First-principles data

Q: What does GGA-PBE give for cubic diamond (carbon) (C) (P = 9 GPa)?
A: The average linear thermal expansion coefficient at 300 K is 0.971 ppm/°C, the average Grüneisen parameter at 300 K is 0.741, the constant-pressure heat capacity (Cp) at 300 K is 6.163 J/(mol K) and the entropy at 298.15 K is 2.330 J/(mol K).
In experiments on C (Fd-3m) at ambient pressure, the linear thermal expansion coefficient is 1 10⁻⁶/K (293 K, selected literature value). In experiments on C (diamond, Fd-3m) at ambient pressure, the Grüneisen parameter is 1.1 (298 K, from expansion), the heat capacity is 6.08 J/(mol K) (293 K) and the standard entropy is 0.58 cal/(mol K) (298 K, specific heat measurements).

Q: What does PET-OMAD-S (machine-learned potential) give for the sodium lithium selenide Na<sub>7</sub>LiSe<sub>4</sub> (P-43m, cubic)?
A: The average linear thermal expansion coefficient at 300 K is 31.45 ppm/°C, the average Grüneisen parameter at 300 K is 1.510, the constant-pressure heat capacity (Cp) at 300 K is 298.3 J/(mol K) and the entropy at 298.15 K is 437.9 J/(mol K).